Task: estimate the r2SCAN result for Ti-vacancy-assisted migration of Ti-site Au in TiSi2 (space group No. 70) (C54).
Answer: barrier to migration in the [0 1 1] direction 4.42 eV, energy of the highest-lying transition state in which the impurity atom moves 1.22 eV and migration barrier ΔEm in all three dimensions (upper limit) 4.42 eV

Q: What does r2SCAN+rVV10 give for ZnC2S2O6F6 (space group No. 148)?
A: The sulfur electric field gradient (Vzz) is -0.97 ×10²¹ V/m², the quadrupole asymmetry parameter for sulfur is 0.00, the magnitude of CQ(S) is 1.63 MHz, the highest S NQR frequency is 0.814 MHz, the oxygen electric field gradient (Vzz) is 12.9 ×10²¹ V/m² and the quadrupole asymmetry parameter for oxygen is 0.24.

Task: estimate the r2SCAN result for Zr5Ni (space group No. 123).
Answer: shortest Zr–Ni distance 2.78 Å and NN Zr–Zr separation 3.16 Å

Q: What does AM05+U give for Cu3VS3Se (space group No. 160) (uniaxially strained by +0.75% along [11-20])?
A: The strain energy Es is 0.168 meV/atom and the axial stress under uniaxial loading (tensile positive) is 0.390 GPa.

Task: estimate the HSE06 result for Sc2O3 (space group No. 148).
Answer: calculated minimum vertical band gap 5.960 eV
When Sc2O3 (Ia-3) is measured, the band gap is 6.0 eV (approximate).

Task: estimate the HSE06 result for NaLiTa2O6 (space group R3) (2 + 2 superlattice).
Answer: ρ 7.167 g/cm^3, mean nearest-neighbour distance 1.980 Å, lattice constant a 5.340 Å, unit-cell parameter c 27.47 Å, mean Li–neighbor distance (6 nearest neighbors) 2.247 Å and mean Na–neighbor distance (6 nearest neighbors) 2.409 Å

Q: What does PBEsol give for BaSrNi6 (space group No. 166) (pressure: 6 GPa)?
A: The electronic DOS in a window of about ±0.2 eV centered on the Fermi energy is 0.855 states/eV per atom.

Task: estimate the r2SCAN shifted to the HSE06 gap result for MgSi(BO3)2 (space group No. 148).
Answer: photon energy at which the direct absorption coefficient reaches 1 μm⁻¹ 8.16 eV, calculated energy difference ΔE (absorption onset minus band gap) 0.37 eV, photon energy at which the direct absorption coefficient reaches 10 μm⁻¹ 9.12 eV, α at 589 nm (direct transitions only) 0.00 per μm and maximum theoretical PV efficiency for a 0.5-micrometer-thick absorber (direct absorption only) 0.0 %

Task: estimate the DSH result for MgTe (space group F-43m) (-1% uniaxial strain along [110]).
Answer: calculated Eg 3.68 eV
As measured, unstrained MgTe (F-43m) has a band gap of 3.6 eV.

Task: estimate the r2SCAN result for double perovskite Ca2ScSbO6 (temp. 600 K).
Answer: lattice thermal conductivity along the a axis 3.5 W/m-K, κph ∥ b 3.5 W/m-K and c-axis lattice thermal conductivity 3.6 W/m-K

Task: estimate the r2SCAN with HSE06 band edges result for a F-for-O substitution in BiSb3O9 (space group No. 11) (Wyckoff position 2e at (0.11, 0.25, 0.99), chemical potentials fixed by the host's decomposition products) (remark: further charges may be stable).
Answer: formation energy at the VBM for charge state +1 -2.37 eV

Q: What does r2SCAN give for Ba2Zn3Si (space group Fmmm)?
A: The cell volume per atom is 27.7 A^3/atom.